Simulation summary

Compound  Symmetry  System  measured  Method  Result
monoclinic CrVTe$_4$  P2$_1$/c  -  -  r2SCAN+rVV10  net moment 0.0 μB per atom
monoclinic CaMg$_{11}$Al  C2/m  -  -  r²SCAN  plasma frequency 4.62 eV; rms Fermi velocity 6.99 ×10⁵ m/s; resistivity times mean free path 17.1 ×10⁻¹⁶ Ω m²; lowest plasma frequency 4.35 eV; highest plasma frequency 5.08 eV; resistivity times mean free path along best axis 14.9 ×10⁻¹⁶ Ω m²
Cu2HfTe3  C2/m  -  -  r²SCAN  distance to the next valence band 0.22 eV
MgZn4  I4/m  -  -  HSE  density of states within about 0.2 eV of the Fermi level 0.268 states/eV per atom
rutile tin dioxide  -  nearest-neighbor $\mathrm{Ta_{Sn}}$–$\mathrm{V_{O}}$ pair  -  HSE  binding energy (positive if they attract) (Fermi level at the valence band's top) -0.77 eV; binding energy (positive if they attract) (Fermi level at mid-gap) -0.77 eV; binding energy (positive if they attract) (Fermi level at the conduction band's bottom) -0.41 eV; binding energy (positive if they attract) (between neutral defects) -0.41 eV
AgCu2AsS4  I-42m  -  -  r²SCAN  hole mass (in the ab plane) 0.70 m_e; hole mass (along c) 0.48 m_e
monoclinic KAgCrCl₆  C2  -  -  r2SCAN+U+rVV10  energy of formation -1.3 eV per atom
β-NbPt$_3$  -  -  volume = 15.35 Å³/atom (diffraction)  GGA-PBE  volume 16 Å³ per atom